compound  space group  system  method  remark  result  observed
Ba2Mn2BiAs3  Imm2  -  r2SCAN  -  formation energy -0.93 eV atom⁻¹  -
MnTeO3  Pnma, no. 62  -  r2SCAN  -  volumetric mass density 5.91 g/cm3; decomposition energy ΔEd (compound minus competing phases) 90 meV per atom; cohesive energy 4.24 eV atom⁻¹  -
InGaAl2N4  I-4  -  PET-OMat-S (machine-learned potential)  -  direction-averaged lattice contribution to the thermal conductivity at room temperature 50.28 W/(m K); lattice thermal conductivity perpendicular to the c axis at room temperature 52.48 W/(m K); c-axis κ_lat at room temperature 45.86 W/(m K); lattice thermal conductivity (κxx + κyy + κzz)/3 at room temperature with one isotope per element 51.34 W/(m K)  -
D022 TiAl3  -  at 9 GPa  rVV10  -  atomic volume 14.8 Å³/atom  -
Na5LuW4O16  I41/a  -  r2SCAN  -  atomic volume 13.9 Å³/atom  volume = 14.07 Å³/atom (300 K, diffraction)
tetragonal CoSe  P4/nmm, no. 129  -  r2SCAN  -  formation energy -0.21 eV atom⁻¹  CoSe (P63/mmc): formation enthalpy = -14.6 kcal/mol (298 K)
GaAs doped to 10^17 cm⁻³ with beryllium, grown at 650 °C in 10^−1 bar of hydrogen with the anion chemical potential a fraction 0.4 of the way from the anion-poor to the anion-rich limit, and subsequently annealed at 550 °C  -  -  Ours   (r2SCAN)  -  log10 hole carrier concentration (cm-3) 16.98; chemical potential excess over saturation -1.13 eV  -
Ta2HfC3  I4/mmm  -  PBEsol  -  lowest zone-center optical phonon frequency (negative if imaginary) 140.6 cm⁻¹; basal-plane ρe-ph at room temperature 20.12 μΩ cm; c-axis ρe-ph at room temperature 14.66 μΩ cm; electron-phonon interaction constant lambda 0.665; electronic MFP λe (T = 300 K) 5.349 nm  -
CsLiBeCl4  Ama2, no. 40  -  PBE  -  atomic volume 30.3 Å³/atom  -
LaRh2Ge2  I4/mmm, no. 139  -  r2SCAN+rVV10  -  total magnetic moment per atom 0.00 μB per atom  -
fluorite-type AuGa2  -  at 10 GPa  r2SCAN  -  intrinsic resistivity at 300 K 11.3 μΩ cm  AuGa2 (Fm-3m) at ambient pressure: resistivity = 12.9 μΩ cm (293 K, quoted from Jan and Pearson)
B2 ScRu  -  -0.5% biaxial strain in the (001) plane  PBE  -  average DOS within approximately ±0.2 eV of the Fermi level 0.934 states/eV per atom; mean carrier speed at the Fermi energy 5.157 10⁵ m/s; E_strained − E_unstrained 0.630 meV per atom; average in-plane normal stress (+ tensile, − compressive) -1.289 GPa  -
CaMgAsH  P3m1, no. 156  -  r2SCAN  -  ε∞ (r2SCAN) 6.97  -
URu3B  Pm-3m  -  r2SCAN  -  total magnetic moment per atom 0.18 μB per atom  -
PbTe  P-6m2, no. 187  -  PBEsol  without LO-TO splitting  highest optical phonon frequency at Γ 87 cm⁻¹  PbTe (rocksalt, Fm-3m): highest zone-centre phonon = 25.81 cm⁻¹ (single crystal, 100 K, inelastic neutron scattering)
Co7Al  Im-3m  double counting: fixed, kelvin: 600  PBEsol+DMFT at 600 K with a fixed double counting  -  minimum of the magnetic-ion character at the VBM and at the CBM (DMFT, 0 if gapless or if the gap is set by a wide band) 0.0 %  -
ordered Sn0.5Ge0.5S  Pmc21, no. 26  -  r2SCAN+rVV10  -  electron band mass 0.40 m₀  -
delafossite CuScO2  R-3m  -  rigid-ion Morse (force field)  -  elastic stiffness coefficient c11 226.5 GPa; elastic stiffness coefficient c12 69.24 GPa; elastic stiffness coefficient c13 82.55 GPa; elastic stiffness coefficient c33 519.0 GPa; elastic stiffness coefficient c44 -9.17 GPa  -
4H-ZnS  -  -  PBEsol  -  lowest zone-center optical phonon frequency (negative if imaginary) 56.83 cm⁻¹; direction-averaged lattice contribution to the thermal conductivity at room temperature 34.53 W/(m K); lattice thermal conductivity perpendicular to the c axis at room temperature 35.31 W/(m K); c-axis κ_lat at room temperature 32.98 W/(m K); lattice thermal conductivity (κxx + κyy + κzz)/3 at room temperature with one isotope per element 39.15 W/(m K)  ZnS (cubic, F-43m): thermal conductivity = 0.27 W/(cm K) (300 K); ZnS (phase not stated): thermal conductivity = 27 W/(m K) (polycrystal, CVD, multispectral grade); ZnS (wurtzite, P63mc): thermal conductivity = 27 W/(m K) (in the basal plane)
NaScTi2O6  Pmc21  -  HSE06  -  decomposition energy ΔEd (compound minus competing phases) 16 meV per atom  -
PtS  P42/mmc, no. 131  at 3 GPa  PBEsol  -  K0 163 GPa  -
Li2SnO3  C2/m, no. 12  -  HSE06  -  calculated Eg (direct) 5.29 eV  -
Na2TaNbO6  P4/mmm, no. 123  -  PBEsol  doubtful  hole effective mass (harmonic mean over directions) 1.634 m₀  -
cubic Rb2Se  -  -1.2% biaxial strain in the (001) plane  r2SCAN  -  electron band mass 0.33 m₀  -